Ni$_{5}$SiAs (space group P4/mmm), -1% uniaxial deformation along [001] by PBEsol+DMFT -> electronic heat capacity coefficient γ 13.524 mJ/(mol K²)
HfCo2Al5 (space group I4/mmm) by PBEsol+DMFT -> electronic heat capacity coefficient γ 10.456 mJ/(mol K²)
MnNi$_{2}$Al$_{4}$ (space group R$\bar{3}$m) by PBEsol+DMFT -> electronic heat capacity coefficient γ 58.954 mJ/(mol K²)
bixbyite-type diiron trioxide (Fe2O3) by r2SCAN+U -> volume at 300 K 10.57 Å³/atom, density at 300 K 5.02 g/cm³, static bulk modulus 202 GPa, bulk modulus at 0 K 196 GPa, bulk modulus at 300 K 194 GPa, heat capacity at constant pressure at 300 K 98.0 J/(mol K) [lab value: Fe2O3 (R-3c): volume 10.06 Å³/atom (diffraction); Fe2O3 (corundum type (alpha), R-3c): bulk modulus 207 GPa (single crystal, single-crystal XRD compression); Fe2O3 (hematite, R-3c): density 5.27 g/cm³ (298 K), heat capacity 103.9 J/(mol K) (298 K)]